Crystal; Space group; Case; Theory; Volume [Å³ per atom]; lab value
SiSe2; C2; -; hybrid DFT (HSE06); 33.0; SiSe2 (Ibam): volume 28.28 Å³/atom (diffraction)
TiCuZnGa; Pmmm; -; DFT (r2SCAN); 14.2; -
Pt5GeSi; P4/mmm; -; DFT (r2SCAN); 15.3; -
CuMn2O4; Imma; -; r2SCAN+U; 10.7; CuMn2O4 (Fd-3m): volume 10.25 Å³/atom (diffraction)
Bi2In2Sb2Se9; C2/m; -; PET-OMat-S+D3(BJ) (machine-learned potential); 26.6; -
BaZn2GaSn; Fmm2; -; r2SCAN+D3(BJ); 23.3; -
Ba3Sb2P4; P-1; -; DFT (r2SCAN); 32.5; -
LaSc5In4; P4/mmm; -; DFT (r2SCAN); 23.9; -
FrAu; Fm-3m; -; DFT (r2SCAN); 50.0; -
TiV(PO4)3; R3c; -; DFT (r2SCAN); 13.1; -
La4SnTe3; I4/mmm; -; r2SCAN+rVV10; 34.2; -
Ca2Si; Fm-3m; +3% uniaxial strain along [001]; DFT (LDA); 29.3; -
rhombohedral aluminum carbide; R-3m; uniaxially strained by -1.5% along [1-100]; PET-OMat-S (machine-learned potential); 11.6; unstrained Al4C3 (R-3m): volume 11.42 Å³/atom (diffraction)
Ni6RuPt5; Pmmm; -; DFT (r2SCAN); 13.0; -
BaMgIrAl2; P4/mmm; -; DFT (r2SCAN); 23.7; -
MgPt7Sb2; I4/mmm; -; DFT (r2SCAN); 17.7; -
LaMgGaTe4; Ama2; -; r2SCAN+rVV10; 32.0; -
PtCuPTe2; Cmc21; -2% biaxial strain in the (100) plane; DFT-PBEsol; 20.7; -
ordered MgTe0.25Se0.75; I-42m; -; r2SCAN+rVV10; 27.7; -
Nb2PtAu; P4/mmm; -; DFT (r2SCAN); 16.7; -
CsYS2; P6_3/mmc; -; AM05; 28.4; -
KLiInAs2; C2/m; -; r2SCAN+rVV10; 24.9; -
LiScIrSb; F-43m; -; MACE-MPA-0 (machine-learned potential); 16.7; -
Nb5MoTe4; Cmmm; -; r2SCAN+rVV10; 22.3; -